First-principles data

ordered Ba0.25Ca0.75Se (P4/mmm) / SG4 / volume 28.2 Å^3/atom
theta-Al2O3 (C2/m), N on O's site next to a vacancy of Al / hybrid DFT (HSE06) (remark: N_O–v_Al(+4) may not be converged; N_O–v_Al can rearrange into a lower defect; v_Al(+2) can rearrange into a lower defect; the host may rearrange around v_Al(+2)) / association energy for E_F at the VBM (> 0 is attractive) 6.34 eV
BiTaO4 (Pbcn) / r2SCAN+rVV10 / volume 14.1 Å^3/atom [lab value: BiTaO4 (Pnna): volume 13.72 Å³/atom (diffraction)]
CoC4N2H8O4 (C2/m) / DFT (r2SCAN) / largest single-site spin moment (m_max) 2.657 μ_B
V4RuIr5 (P4/mmm) / DFT (r2SCAN) / average atomic basin volume of vanadium from Bader analysis 9.2 Å^3 / average atomic basin volume of ruthenium from Bader analysis 12.9 Å^3 / average atomic basin volume of iridium from Bader analysis 17.4 Å^3
C9H5N (P-1), at 1 GPa / PET-OMat-S+D3(BJ) (machine-learned potential) (remark: without LO-TO splitting) / top zone-centre optical mode 3157 cm-1
K3Ca3IO8 (R-3m) / hybrid DFT (HSE06) / calculated bandgap 2.29 eV
Ca4NiGa3 (Pmm2) / DFT (r2SCAN) / C11 43.6 GPa / C12 33.1 GPa / C13 30.9 GPa / C22 92.0 GPa / C23 22.0 GPa / C33 58.7 GPa
Co2Zn2Ni3 (R3m) / SevenNet-l3i5 (machine-learned potential) / C44 28.43 GPa / Poisson's ratio ν_H in the Hill approximation 0.360 / aggregate compressional wave velocity V_P 4.941 km/s / shear sound speed (polycrystalline) 2.308 km/s / θ_D from elastic constants 340.9 K
LaTiTaO6 (C2) / DFT (r2SCAN) / frequency of the strongest IR mode 350 cm-1 / maximum IR mode intensity 1339 km/mol / total intensity of the IR-active modes 11533 km/mol / wavenumber of the highest-lying longitudinal polar phonon 794 cm-1
Sn(PF6)F (P1), Cu(i) / r2SCAN+rVV10 with HSE06 band edges (remark: further charges may be stable) / zero-phonon transition energy for hole capture by the q = -1 defect 3.92 eV / structural relaxation energy after a defect of charge -1 captures a hole 1.36 eV / avg. phonon energy (h⁺ capture at q = -1) 43 meV / lower limit of the Huang-Rhys parameter for hole capture at q = -1 31.8 / peak emission energy E_em for hole capture at charge -1 (if radiative) 2.56 eV
RbTl3Cl4 (Cmmm) / r2SCAN+rVV10 / energy separation ΔE to the next valence band 0.82 eV
Nb3W5 (Cmmm) / hybrid DFT (HSE06) / volume 16.4 Å^3/atom
La2Y3ScTe6 (C2/m) / r2SCAN+rVV10 / real permittivity ε′ at 633 nm -1.0 / Im(ε) at 633 nm 3.7
CH3CsN2O (P212121) / r2SCAN+rVV10 (remark: without LO-TO splitting) / top zone-centre optical mode 3438 cm-1
C13H17ClN2O (P-1) / r2SCAN+rVV10 / C45 -0.7 GPa / C46 -0.1 GPa / C56 0.4 GPa
ScTi2PtN (I4/mcm) / DFT (r2SCAN) / average Bader charge of Sc 1.67 e / average Bader charge of Ti 1.46 e / average Bader charge of Pt -2.66 e / average Bader charge of N -1.93 e
CaMnRuO6 (P312) / r2SCAN+U / heat of formation -1.87 eV per atom
Pb3ZrTi2O9 (Pmm2) / GW (G0W0 from r2SCAN) / calculated bandgap 3.73 eV
MgHfAs2 (R-3m) / DFT (r2SCAN) / average atomic basin volume of magnesium from Bader analysis 6.1 Å^3 / average atomic basin volume of hafnium from Bader analysis 14.0 Å^3 / average atomic basin volume of arsenic from Bader analysis 31.0 Å^3
PdSnS4 (P2/m) / r2SCAN+rVV10 / occupied S 3p band center relative to the valence band maximum -2.90 eV
Sc8As3Se4 (C2/m) / DFT (r2SCAN) / density of states N(E) averaged over approximately E_F ± 0.4 eV 0.468 states/eV per atom
LaHfCu10 (Pmmm) / DFT (r2SCAN) / N(E_F) 0.60 per eV per atom
CaTiOsO6 (C2) / DFT (r2SCAN) / E_hull 42 meV per atom / energy of cohesion 5.91 eV per atom / D_calc 5.48 g/cm^3 / E_form (SOC) -2.361 eV per atom